Calculated properties

Q: What does r2SCAN+rVV10 give for SnCa2S (space group R-3m, #166)?
A: The ωp is 4.26 eV, the rms electron group velocity at EF is 10.4 ×10⁵ m/s, the resistivity–mean free path product (ρλ) is 28.3 ×10⁻¹⁶ Ω m², the min. plasma freq. is 0.30 eV, the largest principal plasma frequency is 5.22 eV and the resistivity–mean free path product along the best axis is 18.9 ×10⁻¹⁶ Ω m².

Task: estimate the DFT-r2SCAN result for Os4BaSb12 skutterudite.
Answer: elastic stiffness constant C11 211 GPa, elastic stiffness constant C12 54.5 GPa and elastic stiffness constant C44 47.4 GPa

Task: estimate the r2SCAN+U shifted to the HSE06 gap result for Mn3(PO4)2 (space group P-1).
Answer: lowest photon energy with direct absorption coefficient α_dir ≥ 1 μm⁻¹ 5.51 eV, calculated absorption onset relative to the band gap 0.90 eV, lowest photon energy with direct absorption coefficient α_dir ≥ 10 μm⁻¹ 6.60 eV, direct optical absorption coefficient α at λ = 589 nm 0.00 per μm and ideal solar cell efficiency η (thickness L = 0.5 μm, direct absorption) 0.0 %

Q: What does DFT-r2SCAN give for NaSrCdF6 (space group P312)?
A: The Cd local moment is 0.20 μB and the F local moment is 0.14 μB.

Task: estimate the r2SCAN+SOC result for n-type conduction in InAuS2 (space group P63/mmc, #194).
Answer: Seebeck coefficient at 300 K and a carrier concentration of 1e+18 cm⁻³ -311 μV K⁻¹, Seebeck coefficient at 300 K and a carrier concentration of 1e+19 cm⁻³ -138 μV K⁻¹ and Seebeck coefficient at 300 K and a carrier concentration of 1e+20 cm⁻³ -79 μV K⁻¹

Q: What does DFT-PBEsol give for the neutral Tl vacancy in Tl2CaO4 (space group Cmcm, #63) (supercell size: 42 atoms, reference: pure elements) (remark: doubtful)?
A: The energy of formation is 5.34 eV.

Task: estimate the r2SCAN+U shifted to the HSE06 gap result for SrCrP2O8 (space group P-1, #2).
Answer: calculated absorption onset relative to the band gap 0.05 eV, lowest photon energy with direct absorption coefficient α_dir ≥ 10 μm⁻¹ 2.52 eV, direct optical absorption coefficient α at λ = 589 nm 5.1 per μm and ideal solar cell efficiency η (thickness L = 0.5 μm, direct absorption) 25.7 %

Task: estimate the HSE06+SOC result for n-type conduction in Mo2Ca5N7 (space group P-1, #2).
Answer: maximum S²σ/τ at 300 K 9.4 ×10¹⁰ W/(m K² s)

Task: estimate the DFT-HSE06 result for GdLu3O6 (space group R3) (remark: the magnetic order is undecided).
Answer: highest magnetic moment on any atom 6.86 μB, magnetization 0.58 T and energy advantage of parallel spin alignment over the best alternative arrangement 0.0 meV per magnetic atom

Task: estimate the DFT-r2SCAN result for Mg2Si5N8 (space group Cc, #9).
Answer: cell volume per atom 11.2 Å³ per atom

Q: What does DFT-r2SCAN give for amorphous Co90Hf10 (remark: a learned potential made the glass; some cells are partly ordered)?
A: The harmonic phonon specific heat at 100 K is 0.203 J/g·K, the harmonic phonon specific heat at 150 K is 0.268 J/g·K, the harmonic phonon specific heat at 200 K is 0.299 J/g·K, the harmonic phonon specific heat at 250 K is 0.317 J/g·K, the harmonic phonon specific heat at 300 K is 0.327 J/g·K and the harmonic phonon specific heat at 400 K is 0.337 J/g·K.

Task: estimate the r2SCAN with HSE06 band edges result for Sb on Te's site in marcasite FeTe2 (space group Pnnm).
Answer: acceptor ionization energy (-/0) 0.01 eV and trap depth Ec − Et (-/0) 1.08 eV

Q: What does PET-OMat-S (machine-learned potential) give for Al3AgSc3Ge2 (space group P-62m, #189)?
A: The C44 is 57.58 GPa, the polycrystalline Poisson's ratio ν (Hill average) is 0.301, the polycrystalline longitudinal sound velocity is 5.509 km/s, the aggregate shear-wave velocity VS is 2.938 km/s and the θD^el is 371.1 K.

Task: estimate the DFT-r2SCAN result for YMgAu6 (space group C2/m).
Answer: interband part of Im ε(ω) at a photon energy of 3 eV 7.2 and interband part of Im ε(ω) at a photon energy of 5 eV 5.9

Q: What does DFT-r2SCAN give for ReTiCe2N6 (space group P21/c, #14)?
A: The ΔEf is -1.24 eV atom⁻¹.

Q: What does DFT-HSE06 give for Rb2KCeCl6 (space group P21/c)?
A: The max. abs. magnetic moment per Ce atom (within atomic spheres) is 0.98 μB.

Q: What does r2SCAN+U give for SrFe2(SeO3)4 (space group P2/m) (at 300 K)?
A: The intragranular κ_lat along the a axis (grain size 100 nm) is 2.0 W/(m·K), the κL along b in a single 100 nm grain is 3.5 W/(m·K) and the phonon thermal conductivity in the c direction inside one 100 nm grain is 2.0 W/(m·K).

Task: estimate the PET-MAD-S 1.6 (machine-learned potential) result for AuPt2Ba3As3 (space group R32, #155).
Answer: cell volume per atom 26.5 Å³ per atom

Task: estimate the r2SCAN+U result for Fe3Pb8F24 (space group P-1, #2).
Answer: F 2p electron count per atom (filled states) 5.6 and occupied F 2p band centre relative to the VBM -5.00 eV

Task: estimate the DFT-r2SCAN result for Sr2AuZn (space group Amm2).
Answer: light transmittance τv of a 10 nm layer 53 %, hyperbolic bandwidth 0.00 eV and average interband contribution to Im(ε) in the 800–2500 nm range 35

Task: estimate the HSE06+SOC result for n-type conduction in CuSrSbOSe2 (space group P21/m, #11).
Answer: Seebeck coefficient at 900 K and a carrier concentration of 1e+18 cm⁻³ -641 μV K⁻¹, Seebeck coefficient at 900 K and a carrier concentration of 1e+19 cm⁻³ -443 μV K⁻¹, Seebeck coefficient at 900 K and a carrier concentration of 1e+20 cm⁻³ -247 μV K⁻¹ and Seebeck coefficient at 900 K and a carrier concentration of 1e+21 cm⁻³ -79 μV K⁻¹

Task: estimate the r2SCAN+SOC result for n-type conduction in AsS2 (space group P-1, #2).
Answer: Seebeck coefficient at 300 K and a carrier concentration of 1e+18 cm⁻³ -601 μV K⁻¹, Seebeck coefficient at 300 K and a carrier concentration of 1e+19 cm⁻³ -404 μV K⁻¹, Seebeck coefficient at 300 K and a carrier concentration of 1e+20 cm⁻³ -218 μV K⁻¹ and Seebeck coefficient at 300 K and a carrier concentration of 1e+21 cm⁻³ -74 μV K⁻¹

Q: What does DFT-r2SCAN give for the (100) surface of Eu2BiS4 (space group Pnma) (ending in Eu over S (out of BiS), S and BiS)?
A: The electron work function is 4.07 eV.

Task: estimate the r2SCAN+rVV10 result for Ta2CrSe6 (space group C2/m, #12).
Answer: compression modulus 37 GPa

Q: What does GLLB-SC give for Al2Sr3As4 (space group C2/c, #15)?
A: The calculated GLLB-SC direct–fundamental gap difference is 0.00 eV.

Task: estimate the TM result for VMoCr2N4 (space group P3m1, #156) (+0.8% (0001) biaxial strain).
Answer: electronic DOS in a window of about ±0.2 eV centered on the Fermi energy 0.542 states/eV per atom, energy difference ΔE with respect to the unstrained lattice 2.296 meV per atom and average in-plane stress (tensile positive) 5.474 GPa

Q: What does r2SCAN+rVV10 with HSE06 band edges give for P4/mbm Ta3B2(100) on P42/mnm TiO2(110) (remark: this method failed a lab check: a barrier's change between two metals on one substrate)?
A: The electron injection barrier is 0.470 eV and the hole injection barrier is 2.90 eV.

In the lab, unstrained ZnS (4-layer polytype, P63mc) shows a volume of 19.81 Å³/atom (diffraction).
Q: What does vdW-DF3-opt2 give for 4H-ZnS (space group P63mc) (-1.2% uniaxial strain along [11-20])?
A: The cell volume per atom is 19.5 Å³ per atom.

Q: What does DFT-r2SCAN give for Au2Ni4Si7 (space group C2/m, #12)?
A: The compression modulus is 167 GPa.

Task: estimate the r2SCAN+rVV10 result for Nb3Te2 (space group I4/mmm, #139).
Answer: ΔEf -0.41 eV atom⁻¹

Q: What does DFT-r2SCAN give for CaAl6 (space group P4/nbm)?
A: The perceptual lightness L* is 86, the CIELAB red-green coordinate a* is -1, the CIELAB b* is -5 and the chroma C* is 6.

Q: What does r2SCAN+rVV10 give for Si(100) with a c-BN(100) overlayer?
A: The separation work is 3.06 J/m², the d_min (film–substrate) is 1.74 Å and the interface dipole (ID) is 1.71 eV.